## Cl3CuH4N [P-4m2]
r2SCAN+U results
ωp: 2.23 eV
RMS Fermi velocity: 4.41 ×10⁵ m/s
electrical resistivity times electron MFP: 45.5 ×10⁻¹⁶ Ω m²
min. plasma freq.: 0.31 eV
maximum plasma frequency: 2.72 eV
product of resistivity and electron mean free path along the most favourable axis: 30.6 ×10⁻¹⁶ Ω m²

## stannite-type CdCu2S4Sn, 2p3/2 core orbital of sulfur
HSE results
EB measured from E_VBM: 161.25 eV

## sinhalite (AlBMgO4), temperature: 600 K
r²SCAN results
lattice contribution to the thermal conductivity: 8.8 W/mK
κL (isotopically pure): 9.0 W/mK
lattice thermal conductivity at a grain size of 100 nm: 7.1 W/mK
lattice heat diffusivity: 2.2 mm²/s
CV per unit volume: 4.09 MJ/(m³ K)
heat-capacity-weighted anharmonic phonon linewidth as a percentage of frequency: 2.3

## BeF4K2 [Pnma]
r²SCAN results
average on-site force constant of K: 45 N/m
average on-site force constant of Be: 316 N/m
average on-site force constant of F: 123 N/m

## CInTi3 [Cmcm]
r²SCAN results
heat of formation: -0.61 eV/atom

## Ni2PdSc [P4/mmm]
r2SCAN with spin–orbit coupling results
orbital magnetic moment of nickel with spins along c: 0.027 μB
orbital magnetic moment of palladium with spins along c: 0.006 μB
orbital moment of Ni for a-axis magnetisation: 0.026 μB
orbital moment of Pd for a-axis magnetisation: 0.006 μB

## Sr2Cu4AuAs3 [P-4m2]
r²SCAN results
⟨q_Bader⟩(Sr): 1.42 e
⟨q_Bader⟩(Cu): 0.08 e
⟨q_Bader⟩(Au): -0.63 e
⟨q_Bader⟩(As): -0.85 e

## CaHgO2 [R-3m]
r2SCAN0 results
total magnetic moment per atom: 0.00 Bohr magnetons per atom

## Rb3ScBi2 [Ibam]
r2SCAN+rVV10 results
Bi 6p orbital occupancy per atom: 4.5
centroid of the occupied Bi 6p PDOS (E_VBM = 0): -1.12 eV

## Rh3SbZn3 [R-3m]
r²SCAN results
interband ε2 at 0.5 eV: 45
interband ε2 at 0.75 eV: 30
interband ε2 at 1 eV: 38
interband ε2 at 1.25 eV: 31
interband ε2 at 1.5 eV: 31
interband ε2 at 2 eV: 19

## Fe5Hf [F-43m], neutral Hf_Fe (16-fold site), 24-atom simulation cell
N12 results
electronic density of states near the Fermi level (within about 0.4 eV): 0.994 states/eV per atom
spin polarization around the Fermi energy: -26.57 %
total spin magnetic moment of the cell: 36.52 μB
maximum site-projected spin moment: 2.706 μB

## Cr5Fe3 [Cmmm]
r²SCAN results
average volume per atom: 12.6 Å³ per atom

## OSeV [P2_1/m]
r2SCAN+rVV10 results
theoretical density: 4.88 g/cm^3
ΔE vs. competing phases: 127 meV atom⁻¹
energy of cohesion: 5.16 eV/atom
DOS(EF): 0.13 per eV per atom

## ScFe3Rh4 [P4/mmm]
r²SCAN results
d ln M/d ln V: 0.29
hydrostatic bulk modulus: 191 GPa

## CmO2 [Fm-3m]
r²SCAN results
B0: 166 GPa

## PdTe3Y2 [Pnma]
r2SCAN+rVV10 results
centroid of the occupied Te 5p PDOS (E_VBM = 0): -3.34 eV

## Li2CrVO4 [C2/m]
r2SCAN with spin–orbit coupling results
MAE density: 0.16 MJ/m³
magnetocrystalline anisotropy (MCA): 0.036 meV per magnetic atom
net spin magnetization: 0.16 T

## As8Fe3Rh [P2/m]
r²SCAN results
average volume per atom: 15.8 Å³ per atom

## BPd3Zn [Cc]
r²SCAN results
ωp: 4.21 eV
RMS Fermi velocity: 6.89 ×10⁵ m/s
electrical resistivity times electron MFP: 20.4 ×10⁻¹⁶ Ω m²
min. plasma freq.: 3.67 eV
maximum plasma frequency: 4.99 eV
product of resistivity and electron mean free path along the most favourable axis: 15.4 ×10⁻¹⁶ Ω m²

## O6RhSr3Y [R-3c]
r²SCAN results
electron DOS effective mass: 13 m₀
effective density of states in the conduction band at room temperature: 1.2e+21 cm^-3
energy separation to the next conduction band: 0.00 eV
hole effective mass: 5.4 m₀
effective hole mass for density of states calculations: 10 m₀
effective valence band density of states (300 K): 8.3e+20 cm^-3

## high quartz (O2Si), ε_[0001] = +1.2%, uniaxial
PBEsol+D3(BJ) results
calculated band gap Eg: 5.62 eV
observed: O2Si (P3221): optical gap = 8.5 eV (the onset of absorption, not the exciton's peak, at 80 K, by optical absorption, on a single crystal)

## BrLa5Sb3 [P6_3/mcm]
r2SCAN+rVV10 results
bare Drude plasma energy: 2.36 eV
lowest unscreened intraband plasma energy over electric-field directions: 1.71 eV
lowest-energy plasmon: 9.96 eV
solar absorptance of an opaque sample: 57 %
visible light transmission (VLT) through a 10 nm film: 51 %
spectral width of the hyperbolic regime: 0.00 eV

## Ba2CuO7Si2 [P-42_1m]
r²SCAN results
average volume per atom: 15.3 Å³ per atom
observed: volume = 15.19 Å³/atom (diffraction)

## Ag2P2Sr [I4/mmm]
r²SCAN results
volume-normalised absorption cross-section of a small spherical particle in water over 400–700 nm: 12 μm²/μm³
volume-normalised absorption cross-section of a small spherical particle in water over 700–1350 nm: 3.9 μm²/μm³

## CuGePdRu [F-43m]
r²SCAN results
reflectance at a wavelength of 450 nm: 52 %
reflectance at a wavelength of 550 nm: 45 %
reflectance at a wavelength of 633 nm: 50 %
reflectance at a wavelength of 650 nm: 51 %

## Ba2BiO5Sc [Cmc2_1], p-type carriers
r2SCAN with spin–orbit coupling results
remark: The holes are so heavy that they may hop rather than move in bands, which the calculation assumes
Seebeck coefficient S at T = 900 K and doping concentration 1e+18 cm⁻³: 842 μV K⁻¹
Seebeck coefficient S at T = 900 K and doping concentration 1e+19 cm⁻³: 644 μV K⁻¹
Seebeck coefficient S at T = 900 K and doping concentration 1e+20 cm⁻³: 445 μV K⁻¹
Seebeck coefficient S at T = 900 K and doping concentration 1e+21 cm⁻³: 244 μV K⁻¹

## cubic perovskite BaNbO3 [Pm-3m], Mo substituting for Nb, 1 in 8
HISS results
remark: doubtful
total spin magnetic moment of the cell: 1.5 μB

## As2CsK [Amm2]
r2SCAN+rVV10 results
first-neighbor distance r(As–As): 2.52 Å
shortest K–As bond length: 3.49 Å
shortest Cs–As bond length: 3.60 Å

## AlKO4Si [I-4], (001) in-plane biaxial strain of -1.5%
HSE06+BSE results
ground-state direct-exciton binding energy: 1.109 eV
spectral reflectance at 589 nm: 5.374 %
index of refraction at 589 nm: 1.603
observed: unstrained AlKO4Si (kalsilite, P63): refractive index = 1.542 (at 589 nm)

## Au10CaLa [Pmmm]
r²SCAN results
reflectance at a wavelength of 450 nm: 48 %
reflectance at a wavelength of 550 nm: 53 %
reflectance at a wavelength of 633 nm: 66 %
reflectance at a wavelength of 650 nm: 66 %

## HfLa3Sb5 [P6_3/mcm]
r2SCAN+rVV10 results
C11: 118 GPa
C12: 45.7 GPa
C13: 36.4 GPa
C33: 122 GPa
C44: 36.6 GPa

## LaOS [Cmce], temperature: 300
HSE results
BTE-calculated κ_latt in the direction of easiest heat flow at room temperature (DFT-HSE06): 6.85 W/mK
directionally averaged lattice thermal conductivity κL of the isotopically pure crystal at room temperature from the HSE06 phonon BTE: 5.80 W/mK
proportion of heat-carrying phonon scattering due to 4-phonon interactions at room temperature (Peierls-Boltzmann equation, HSE06 hybrid functional): 4.9 %
Λ50 at room temperature (phonon BTE, HSE06): 27.7 nm
κL along a at room temperature (HSE06, BTE): 3.73 W/mK
lattice contribution to the thermal conductivity along b at room temperature (Boltzmann transport, HSE06 hybrid functional): 6.85 W/mK